Computed values

Ba2AgSe3 (space group Cmcm) by r2SCAN+rVV10 → mean atomic volume 31 Å^3/atom
In5AlAs4Sb2 (space group Pmm2) by PBEsol0 (remark: doubtful: the run may have ended in a false, metastable or unconverged electronic or spin state) → theoretical band-gap energy 0.6 eV
TaWMn3Si (space group P63mc) by r²SCAN → formation enthalpy -0.2 eV/atom
glassy WZr by r²SCAN (remark: a learned potential made the glass; this method failed its lab check) → total thermal conductivity k (600 K) 10.6 W/(m K)
LaRu4P12 (space group Im-3) by r²SCAN → imaginary dielectric function ε2 (interband only) at 3 eV 15, imaginary dielectric function ε2 (interband only) at 5 eV 17
GaSb/In0.0625Al0.9375As0.0625P0.1875Sb0.75 heterojunction, pseudomorphic on GaSb(001) by HSE06 + spin-orbit coupling → hole barrier from GaSb into In0.0625Al0.9375As0.0625P0.1875Sb0.75 0.517 eV, theoretical band gap Eg of GaSb 0.589 eV, theoretical band gap Eg of In0.0625Al0.9375As0.0625P0.1875Sb0.75 1.282 eV
AgBi2SbO6 (space group R3) by r²SCAN (remark: signs depend on the cell's orientation) → optical-phonon contribution to the Pockels tensor element r13 7.20 pm/V, optical-phonon contribution to the Pockels tensor element r51 5.34 pm/V, optical-phonon contribution to the Pockels tensor element r33 5.61 pm/V, optical-phonon contribution to the Pockels tensor element r22 3.91 pm/V, optical-phonon contribution to the Pockels tensor element r11 -2.53 pm/V, optical-phonon contribution to the Pockels tensor element r41 -2.44 pm/V
ε-dititanium nitride (space group P42/mnm) by r²SCAN → lowest q = 0 optical phonon frequency ν_opt (minus sign if imaginary) 79.22 cm^-1
LaFe2Al2B (space group P4/mmm) by r²SCAN → resistivity–mean free path product along the worst axis 50.2 ×10⁻¹⁶ Ω m²
Ca2AcCuS4 (space group Cmcm) by r2SCAN + spin-orbit coupling → electronic band gap at the r2SCAN+SOC level 1.55 eV
Zr4C2AsSe (space group P-6m2) by HSE12s+SOC → D(E) averaged from about 0.2 eV below to about 0.2 eV above EF 0.325 states/eV per atom
Hf (0001) (P63/mmc)/Cs2GeF6 (111) (Fm-3m) interface by r2SCAN+rVV10 → minimum distance across the interface d_min 1.97 Å, interface dipole potential 2.76 eV
Pb2Zn6Se4Te3S (space group Fmm2) by r²SCAN (remark: doubtful) → hole effective mass (harmonic mean over directions) 0.911 m_e
YF3 (space group Pm-3m) by r2SCAN shifted to the HSE06 gap → long-wavelength refractive index 1.36, high-frequency dielectric constant 1.86, n(589 nm) 1.37, Abbe number 90, optical absorption edge at 1 μm⁻¹ (direct transitions only) 9.70 eV, theoretical E_onset − Eg 0.44 eV; vs lab value: YF3 (Pnma): refractive index = 1.46 (at 2500 nm), electronic permittivity = 2.453 (along c, 295 K, polarized infrared reflectance)
CoCuPd8 (space group Cmmm), P = 6 GPa by PBEsol → D(E) averaged from about 0.2 eV below to about 0.2 eV above EF 1.506 states/eV per atom, near-EF spin polarization -37.45 %, maximum atom-resolved spin moment 2.102 μ_B
IrPt5 (space group C2/m), P = 8 GPa by HSE12 → D(E) averaged from about 0.2 eV below to about 0.2 eV above EF 0.819 states/eV per atom
NbPtTe5 (space group Cmcm) by r2SCAN+rVV10 → formation enthalpy -0.4 eV/atom
Zr2Al3 (space group Fdd2) by PBEsol → mean atomic volume 18 Å^3/atom
K3CuS2 (space group R-3c) by HSE06 → theoretical band-gap energy 3.4 eV
Hf2TiSe2Te4 (space group C2/m) by LDA → D(E) averaged from about 0.2 eV below to about 0.2 eV above EF 0.303 states/eV per atom
CoO2 (cobalt dioxide) (space group Pnnm) by r2SCAN+U+rVV10 → net magnetization 0.3 μB per atom
OsC4O4Cl2 (osmium tetracarbonyl dichloride) (space group C2/c) by r2SCAN+rVV10 → chlorine electric field gradient (Vzz) 21.2 ×10²¹ V/m², quadrupole asymmetry parameter for chlorine 0.08, absolute value of the nuclear quadrupole coupling constant of chlorine 41.9 MHz, highest Cl NQR frequency 21.0 MHz
BaSrTeSe (space group R3m), (10-14) face, SrTe-terminated, with BaSe beneath, from the bulk band edges by HSE06 → surface ionization potential 4.8 eV
1T-TaSe2 (space group P-3m1) by r2SCAN+rVV10 → rms vibrational amplitude of tantalum along a single axis at T = 298 K 0.081 Å, rms vibrational amplitude of selenium along a single axis at T = 298 K 0.078 Å